formula & symmetry & system & theory & remark & result & measured \\
\hline
Hg2SnSiAs4 & I-4 & -1% biaxial strain in the (001) plane & r2SCAN meta-GGA & - & softest optical mode frequency at q = 0 (negative if unstable) 24.01 cm⁻¹ & - \\
Cd$_4$ScZr$_3$ & I4mm, No. 107 & using the Zr$_3$ScAu$_4$ cell parameters & WC & - & density of states within about 0.2 eV of the Fermi energy 0.606 states/eV per atom & - \\
Sn$_{24}$In$_5$Sb$_5$ & F-43m, No. 216 & - & r2SCAN meta-GGA & - & compression modulus 36 GPa & - \\
Tl$_2$O & R-3m, No. 166 & - & PBE+D3 & - & formation enthalpy -0.58 eV/atom & formation enthalpy -178.7 kJ/mol (298 K) \\
In$_2$Pt$_3$ & P6$_3$/mmc, No. 194 & evaluated at temperature T = 300 K & r2SCAN meta-GGA & metallic, and in good metals electrons carry most of the heat; the lattice part leaves out scattering by electrons, so may be too high & phononic part of the thermal conductivity 2.4 W/mK; isotopically pure lattice thermal conductivity 2.4 W/mK; κ$_{lat}$ (grain size 100 nm) 1.8 W/mK; lattice contribution to the thermal diffusivity 1.1 mm²/s; C$_V$ 2.13 MJ/(m³ K); specific-heat-weighted anharmonic phonon linewidth in percent of frequency 2.8 & - \\
Y$_2$Ca & I4/mmm, No. 139 & - & r2SCAN meta-GGA & - & total magnetic moment per atom 0.23 μ_B/atom & - \\
FeOF & P42/m & - & r²SCAN+U & - & shear modulus 66.5 GPa; E 173 GPa; Poisson's ratio σ 0.30; density ρ 4.61 g cm⁻³; bulk modulus under hydrostatic loading 144 GPa; universal anisotropy index A^U 0.97 & FeOF (rutile, P42/mnm): density 4.53 g/cm³ (directly observed density) \\
Ga$_2$AuCuY & P4/nmm, No. 129 & - & r2SCAN meta-GGA & - & absorptive part of the interband relative permittivity at 0.5 eV 39; absorptive part of the interband relative permittivity at 0.75 eV 35; absorptive part of the interband relative permittivity at 1 eV 28; absorptive part of the interband relative permittivity at 1.25 eV 21; absorptive part of the interband relative permittivity at 1.5 eV 20; absorptive part of the interband relative permittivity at 2 eV 13 & - \\
CdN$_6$ & C2, No. 5 & - & GGA-PBEsol & - & relative permittivity ε$_r$ (electronic contribution, averaged over directions) 3.453; isotropically averaged refractive index n(λ → ∞) 1.858 & - \\
BiPS4 & Ibca & (112) surface, ending in 2 S over half a plane of S and 2 S, from the bulk band edges & r²SCAN+rVV10 & - & surface ionization energy 6.50 eV & - \\
BiBaK$_2$H & P2/m, No. 10 & cesium dopant on a barium site ($\mathrm{Cs_{Ba}}$), 1 out of 6 & HSE06 hybrid DFT & - & theoretical largest E$_g$ near the Fermi energy 1.098 eV; theoretical E$_{LUMO}$ − E$_{HOMO}$ 0.000 eV & - \\
Cs2NaCmI6 & Fm-3m & - & r²SCAN+rVV10 & - & average atomic basin volume of cesium from Bader analysis 45.1 Å3; average atomic basin volume of sodium from Bader analysis 9.3 Å3; ⟨V$_{Bader}$⟩(Cm) 20.9 Å3; average atomic basin volume of iodine from Bader analysis 55.1 Å3 & - \\
Hf2MnPt9 & P4/mmm & - & r2SCAN meta-GGA & metallic, and in good metals electrons carry most of the heat & Pugh ratio (K/G) 2.41; P-wave velocity V$_P$ 4.42 km/s; transverse sound velocity 2.29 km/s; Debye-averaged speed of sound 2.56 km/s; θ$_{Debye}$ 304 K; minimum lattice thermal conductivity 0.80 W/mK & - \\
SnRbCsTe$_2$Se & C2/m, No. 12 & - & r²SCAN+rVV10 & - & energy above the convex hull 30 meV per atom; E$_{coh}$ per atom 3.04 eV/atom; density ρ 4.31 g cm⁻³; spin-orbit-corrected formation energy per atom -0.910 eV/atom & - \\
In$_2$Se$_2$S & I4$_1$md, No. 109 & magnesium dopant on an indium site ($\mathrm{Mg_{In}}$) & r²SCAN+rVV10 with HSE06 band edges & further charges may be stable & unpaired electron count at charge 0 1; unpaired electron count at charge -1 0.00 & - \\
Pd$_5$Ni$_3$ & Cmmm, No. 65 & - & r2SCAN meta-GGA & - & average atomic basin volume of nickel from Bader analysis 11.0 Å3; average atomic basin volume of palladium from Bader analysis 15.0 Å3 & - \\
Ba2Pd3AgGa4 & P-4m2 & - & r2SCAN meta-GGA & - & bare conduction-electron plasma energy E$_p$ 4.25 eV; minimum Drude plasma frequency over polarization directions 3.10 eV; lowest plasmon excitation energy 11.02 eV; −ε′/ε″ (633 nm) 0.76; percentage of solar radiation absorbed by an opaque slab 31 %; daylight transmission at 10 nm thickness 35 % & - \\
Ba$_4$GeAs$_4$ & P-43n, No. 218 & temperature: 300 & Boltzmann equation in r²SCAN & - & direction-averaged lattice contribution to the thermal conductivity at 300 K from Boltzmann transport theory at the r2SCAN level 1.26 W/mK; lowest directional κ$_L$ at 300 K (r2SCAN, phonon BTE) 1.26 W/mK; highest-to-lowest directional ratio of lattice thermal conductivity κ$_l$ at 300 K obtained by solving the BTE with r2SCAN force constants 1.00; average frequency-normalised phonon broadening at 300 K at the r2SCAN level 2.2 % & - \\
In$_2$CuIr & Amm2, No. 38 & - & r2SCAN meta-GGA & - & CIELAB lightness L* 80; CIELAB a* 3; colour coordinate b* 4; C*$_{ab}$ 5 & - \\
Al$_2$GaIn$_2$Sb$_5$ & I-4m2, No. 119 & - & PET-MAD-S 1.6 (machine-learned potential) & - & softest optical mode frequency at q = 0 (negative if unstable) 38.82 cm⁻¹; average κ$_L$ at 300 K 12.50 W/mK; κ$_{ph}$(300 K) perpendicular to the c axis 14.83 W/mK; average lattice thermal conductivity of the isotopically pure crystal at 300 K 12.61 W/mK & - \\
cubic BaSi$_2$ & - & -1.5% biaxial strain parallel to (001) & r2SCAN meta-GGA & - & mean atomic volume 25.0 Å³/atom & unstrained BaSi2 (P-3m1): volume 25.20 Å³/atom (diffraction) \\
Pt6SnSb & P4mm & - & r2SCAN meta-GGA & - & area-weighted mean surface energy from the Wulff construction 0.85 J m⁻²; Wulff area fraction of the main facet family 56 %; flatness of the minimum-surface-energy crystal shape 2.74; crystal elongation from the Wulff construction 1; sphericity of the Wulff shape 0.77; formation energy at a particle size of 5 nm -0.144 eV/atom & - \\
WC deposited on SiGe(001) & - & - & r2SCAN meta-GGA & - & interfacial energy 2.49 J m⁻² & - \\
FeB & Cmcm, No. 63 & - & MACE-MPA-0 (machine-learned potential) & - & softest optical mode frequency at q = 0 (negative if unstable) 221.8 cm⁻¹ & - \\
CaBa & Cmmm, No. 65 & - & DFT-LDA & - & mean atomic volume 44.7 Å³/atom & - \\
Na$_4$P$_2$S$_6$ & C2/m, No. 12 & - & HSE06 hybrid DFT & - & mean atomic volume 23.1 Å³/atom & - \\
Cd$_2$GeAs$_4$(100) (Pnma) with an InN(0001)A (P6$_3$mc) overlayer & - & - & r²SCAN+rVV10 & - & work of separation W$_{sep}$ 1.66 J m⁻²; shortest interatomic distance across the interface 1.78 Å & - \\
amorphous Ge–As–Se–S (5 at.% Ge, 22 at.% As, 51 at.% Se and 22 at.% S) & - & - & r²SCAN with HSE06's shift & a learned potential made the glass; this method failed a lab check: Tauc gap, between like materials & theoretical optical gap E$_{opt}$ from Tauc extrapolation 1.746 eV & - \\
BeZnTe$_2$ & Pmn2$_1$, No. 31 & interstitial tellurium ($\mathrm{Te_{i}}$) & r²SCAN+rVV10 with HSE06 band edges & further charges may be stable & ZPL for capture of a valence-band hole (initial charge state -2) 2.20 eV; lattice relaxation energy for hole capture by the -2 charge state 0.50 eV; vertical emission energy for radiative hole capture by the -2 state 1.70 eV; photoluminescence linewidth at 300 K for recombination of a valence-band hole with the defect in charge state -2 0.39 eV & - \\
AsS2 & C2 & holes & HSE06 + SOC & - & 300 K Seebeck coefficient when doped to 1e+18 carriers per cubic centimeter 546 μV K⁻¹; 300 K Seebeck coefficient when doped to 1e+19 carriers per cubic centimeter 350 μV K⁻¹; 300 K Seebeck coefficient when doped to 1e+20 carriers per cubic centimeter 170 μV K⁻¹; 300 K Seebeck coefficient when doped to 1e+21 carriers per cubic centimeter 55 μV K⁻¹ & - \\
Sn$_6$Se$_5$S & C2/m, No. 12 & - & r²SCAN+rVV10 & - & formation enthalpy -0.43 eV/atom & - \\
IrSmGe$_2$ & Immm, No. 71 & - & r2SCAN meta-GGA & - & real part of the dielectric function at 633 nm 7.2; imaginary part of the dielectric function at 633 nm 15 & - \\